DFT results

| Compound | Symmetry | Theory | Calculated band-gap energy [eV] | experiment |
|---|---|---|---|---|
| orthorhombic lanthanum gallium oxide (LaGaO$_3$) | Imma | rMGGAC | 4.5 | LaGaO3 (Pnma): band gap = 4.4 eV |